Simulation summary

- TiTa4Mn5 [P4/mmm]: r2SCAN meta-GGA (remark: metallic, and in good metals electrons carry most of the heat) Pugh's ratio B/G 2.21, compressional wave velocity 5.46 km s⁻¹, transverse wave speed c_T 2.90 km s⁻¹, average acoustic velocity 3.24 km s⁻¹, Debye temperature θ_D 401 K, minimum phonon thermal conductivity 1.1 W/mK
- Na3B3O4(OH)4 [Cc]: r2SCAN meta-GGA (remark: signs depend on the cell's orientation) piezoelectric charge coefficient d31 -2.6 pC/N, piezoelectric charge coefficient d32 10.4 pC/N, piezoelectric charge coefficient d33 -10.2 pC/N, piezoelectric charge coefficient d35 -1.1 pC/N
- LiYPtSn [F-43m]: PET-OMAD-S (machine-learned potential) ΔH_f -0.94 eV/atom
- C40 TaSi2 [P6422]: r2SCAN meta-GGA mean atomic volume 14.4 Å³ per atom; vs experiment: volume = 14.47 Å³/atom (diffraction)
- beta-As2Te3 [R-3m]: HSE06 with spin-orbit coupling signed inversion gap at the HSE06 level (positive if normal, negative if inverted) 0.06 eV, bandgap calculated using HSE06 with SOC 0.06 eV, topological gap (HSE06) 0.00 eV
- LiNdGe [P-62m]: r2SCAN+SOC (remark: The undoped crystal's own electrons and holes change the coefficient by 10 μV/K or more up to 10²⁰ per cm³ at 300 K, up to 10²⁰ at 600 K and up to 10²¹ at 900 K, and the second set's often at heavier doping and lower temperature too. Those values, of which some even have their sign reversed, hang on the overlap, and on giving electrons and holes the same relaxation time. r2SCAN can close a real gap. In the DFT code and without spin-orbit coupling, HSE06 gives these bands no gap) a-axis Seebeck coefficient α_a (undoped, T = 300 K) -23 μV/K, a-axis Seebeck coefficient α_a (undoped, T = 600 K) -15 μV/K, a-axis Seebeck coefficient α_a (undoped, T = 900 K) -3 μV/K, S_c (undoped, 300 K) -65 μV/K, S_c (undoped, 600 K) -52 μV/K, S_c (undoped, 900 K) -40 μV/K
- tetragonal SiS2, Si interstitial: r2SCAN with HSE06 band edges no. of unpaired e⁻ (charge +4) 0.00, no. of unpaired e⁻ (charge +3) 1, no. of unpaired e⁻ (charge +2) 0.00, no. of unpaired e⁻ (charge 0) 0.00, no. of unpaired e⁻ (charge -1) 1, no. of unpaired e⁻ (charge -2) 0.00
- Sc2HfIr3Ge3 [Amm2]: r2SCAN meta-GGA mean imaginary dielectric constant ε₂ due to interband transitions at wavelengths of 800 to 2500 nm 18
- La2Zr2O5S2 [I4/mmm], at T = 300 K: r2SCAN meta-GGA third-order force as a percentage of the second-order force for classical thermal displacements 15, four-phonon percentage of the total scattering rate of heat-carrying phonons 5, 100 × κ_C/(κ_P + κ_C) 3
- Sc8P3Te3Se [R-3m]: r2SCAN meta-GGA R(450 nm) 31 %, R(550 nm) 31 %, R(633 nm) 34 %, R(650 nm) 34 %
- TlZnInI4 [P21/m]: r2SCAN+rVV10 average Bader charge of Tl 0.62 e, average Bader charge of Zn 0.79 e, average Bader charge of In 0.68 e, average Bader charge of I -0.52 e
- Y3TaB7 [Cmcm]: r2SCAN meta-GGA real part of the dielectric function at 633 nm 4.5, imaginary part of the dielectric function at 633 nm 12
- NaBaFe2F9 [P21/c]: r2SCAN+U shifted to the HSE06 gap static index of refraction (electronic only) 1.54, high-frequency dielectric constant 2.37, real refractive index (589 nm) 1.55, long-wavelength birefringence 0.005, birefringence (λ = 589 nm) 0.005, Abbe number V_d 47
- MgMoO4·H2O [P-1], H interstitial: r2SCAN with HSE06 band edges zero-phonon transition energy for hole capture by the q = 0 defect 4.24 eV, lattice reorganization energy λ (h⁺ capture, initial q = 0) 1.35 eV, mean phonon energy E_ph for capture of a hole by the 0 charge state 93 meV, S (Huang–Rhys, lower bound) for h⁺ capture at q = 0 14.6, crossing-point barrier for nonradiative multiphonon hole capture by the center in charge state 0 1.53 eV, free-to-bound emission peak (radiative hole capture, initial q = 0) 2.88 eV
- film of hexagonal YSi2(10-10) on SiC(110) (F-43m): r2SCAN+rVV10 minimum interfacial distance 1.84 angstrom, interface dipole potential -0.47 eV
- MoAu [Pmmn]: vdW-DF-cx mean atomic volume 16.3 Å³ per atom
- F-43m NbRuSb(110) on F-43m InP(110): r2SCAN+rVV10 work of separation 2.23 J/m^2, minimum interfacial distance 2.35 angstrom, interface dipole potential 0.182 eV
- HfNb2Fe6Sn3 [Immm]: r2SCAN meta-GGA shear modulus G 83 GPa, modulus of elasticity 207 GPa
- ZrTiO4 [C2/m]: PBE0 computed bandgap 5.07 eV; vs experiment: ZrTiO4 (alloy, Pbcn): band gap = 3.65 eV (diffuse reflectance at room temperature)
- In4Se2S3 [P-3m1]: GGA-PBEsol ρ 5.68 g/cm3, ΔE vs. competing phases 39 meV per atom, total DOS at the Fermi energy 0.22 per eV per atom
- CdIn2SnP4 [I-4]: r2SCAN+rVV10 bulk elastic modulus 69 GPa
- C24H18N4O6PdS2 [P-1]: r2SCAN+rVV10 shifted to the HSE06 gap direct-transition absorption onset at α = 1 × 10⁴ cm⁻¹ 4.29 eV, computed absorption onset relative to the band gap 0.00 eV, direct-transition absorption onset at α = 10 × 10⁴ cm⁻¹ 4.95 eV, direct optical absorption coefficient α at λ = 589 nm 0.00 per μm, theoretical maximum power conversion efficiency of a 0.5 μm thick solar cell from direct absorption 0.0 %
- LiMnPa2Se6 [R3]: r2SCAN+rVV10 electron effective mass m_n* (density of states) 34 m_0, conduction band effective density of states N_c at 300 K 5.1e+21 per cm³, gap to the next-higher conduction band in the same spin channel 0.00 eV, m_dh* 23 m_0, 300 K effective density of valence-band states N_V 2.7e+21 per cm³, E(VB) − E(VB−1) in the spin channel of the valence-band maximum 0.91 eV
- BaSrCoN2 [C2/m]: r2SCAN meta-GGA net spin moment 0.00 Bohr magnetons per atom
- LiHg2GaCl4 [Fddd]: r2SCAN+rVV10 magnitude of the Ga quadrupole coupling constant 12.7 MHz, frequency of the uppermost Ga NQR line 6.86 MHz, zz component of the Cl electric-field-gradient tensor in its principal axis system 16.1 ×10²¹ V/m², Cl quadrupolar asymmetry parameter η_Q 0.23, magnitude of the Cl quadrupole coupling constant 31.9 MHz, frequency of the uppermost Cl NQR line 16.1 MHz
- CaHf2Pt2 [I4/mmm]: r2SCAN meta-GGA stiffness coefficient c11 191 GPa, stiffness coefficient c12 80.1 GPa, stiffness coefficient c13 92.2 GPa, stiffness coefficient c33 156 GPa, stiffness coefficient c44 33.9 GPa, stiffness coefficient c66 55.7 GPa
- MgHgS2 [R3m]: r2SCAN meta-GGA average Bader charge of Mg 1.68 e, average Bader charge of Hg 0.58 e, average Bader charge of S -1.13 e
- Hf2GaAl3 [R-3m]: r2SCAN meta-GGA mean imaginary dielectric constant ε₂ due to interband transitions at wavelengths of 800 to 2500 nm 37
- SrYAuTe3 [P21/m]: r2SCAN+SOC (remark: The undoped crystal's own electrons and holes change the coefficient by 10 μV/K or more up to 10¹⁸ per cm³ at 600 K and up to 10¹⁹ at 900 K, and the second set's often at heavier doping and lower temperature too. Those values hang on the gap, and on giving electrons and holes the same relaxation time. r2SCAN usually makes a gap too narrow. HSE06 gives these bands a gap of 0.79 eV) undoped Seebeck coefficient along the third-best conducting direction at 300 K 84 μV/K, undoped Seebeck coefficient along the third-best conducting direction at 600 K -6 μV/K, undoped Seebeck coefficient along the third-best conducting direction at 900 K -39 μV/K
- B20 CoSi [P213], Bi substituting for Co, 1 in 16: r2SCAN meta-GGA lattice parameter a 4.479 angstrom, mean distance between the dopant and its 13 nearest neighbours 2.727 angstrom, relative variation of the volume per atom 6.756 %
- RbVF4 [C2/c]: r2SCAN+U V atomic magnetic moment μ(V) 1.52 μ_B
- Ba3Fe2O8 [C2/m]: r2SCAN+U electron effective mass m_n* (density of states) 3.1 m_0, conduction band effective density of states N_c at 300 K 1.3e+20 per cm³, gap to the next-higher conduction band in the same spin channel 0.40 eV, effective mass of holes 2.1 m_0, m_dh* 2.4 m_0, 300 K effective density of valence-band states N_V 9.1e+19 per cm³